Computed values

## SrCu4Sn2 (I4/mcm, #140)
r²SCAN results
slope of ω(P) for the highest-energy phonon: 4.8 cm-1/GPa
Grüneisen parameter γi of the highest-wavenumber mode: 1.84
minimum Grüneisen coefficient of vibrational modes with wavenumbers of at least 50 cm-1: 0.2
bulk modulus (K): 84 GPa

## Bi2MoO6 (C2/m, #12)
SG4 results
remark: doubtful
hole effective mass (harmonic mean over directions): 2.123 m_e

## MoH3F3 (R3m), at 8 GPa
evGW0@r2SCAN results
calculated min. direct gap: 5.866 eV

## CoNi3Pd2 (P3m1)
HSEsol results
magnetic moment per atom: 0.8 μB per atom

## CuPt3O4 (Pmna)
r2SCAN+rVV10 results
magnetic moment per atom: 0.0 μB per atom

## calcium zirconate (R3c, #161), at 600 K
r²SCAN results
lattice thermal conductivity along the a axis within a single 100 nm grain: 3.5 W/(m K)
lattice thermal conductivity along the b axis within a single 100 nm grain: 3.5 W/(m K)
c-axis κph within one 100 nm crystallite: 3.2 W/(m K)

## BaLaIn4 (F-43m, #216)
r²SCAN results
Ba 5d partial density of states at the Fermi level per eV per Ba atom: 0.52
La 5d partial density of states at the Fermi level per eV per La atom: 0.81
La 4f partial density of states at the Fermi level per eV per La atom: 0.10
In 5s partial density of states at the Fermi level per eV per In atom: 0.044
In 5p partial density of states at the Fermi level per eV per In atom: 0.29

## Au4GaGe (P2/m)
r²SCAN results
C11: 95.7 GPa
C12: 83.5 GPa
C13: 105 GPa
C22: 109 GPa
C23: 94.7 GPa
C33: 217 GPa

## Cu2MoO4 (P2/c, #13), temperature: 900, bands: hse06, doping: 19
Boltzmann transport with scattering in proportion to the density of states (r2SCAN's bands fitted to HSE06's, with spin-orbit coupling) results
thermopower at n = 10¹⁹ cm⁻³ and T = 900 K with a scattering rate proportional to the density of states: -592 uV/K
Seebeck coefficient at 900 K and a hole concentration of 10¹⁹ cm⁻³ (scattering rate proportional to the DOS): 618 uV/K

## VPt3 (Pm-3m, #221)
GAM results
V/N: 15 Å3/atom
experiment: volume 14.59 Å³/atom (diffraction)

## interface of In0.9375Ga0.0625As with AlAs0.5Sb0.5 on a (001) AlAs0.375Sb0.625 substrate
HSE06 with spin–orbit coupling results
CBO (second layer − the first layer): 1.07 eV
VBO (first layer − the second layer): 0.0913 eV
calculated band gap Eg of the first layer: 0.334 eV
calculated band gap Eg of the second layer: 1.49 eV

## Y3NiGa3Sn2 (P-62m, #189)
r²SCAN results
real part of the dielectric function at 633 nm: 8.7
optical dielectric constant (imaginary part, 633 nm): 25